Simulation summary

Calculations on In7P2As3Sb2 (R3m) ([0001] axis strained uniaxially by +0.5%) with PET-OMat-S (machine-learned potential) yield a strain energy per atom of 0.169 meV/atom and an applied uniaxial stress (σ > 0 for tension) of 0.367 GPa.

In the lab, CrN (Fm-3m) shows a Young's modulus of 400 GPa (298 K). In the lab, CrN (Fm-3m) shows a Poisson's ratio of 0.22 (film) and a C11 of 540 GPa (film, X-ray diffraction strain analysis of a polycrystalline coating). With HSE06+D3, we obtain for cubic CrN a G (polycrystalline average) of 221 GPa, an aggregate Young's modulus of 530 GPa, a ν_iso of 0.197, a c11 of 691 GPa, a c12 of 91.2 GPa and a c13 of 91.2 GPa.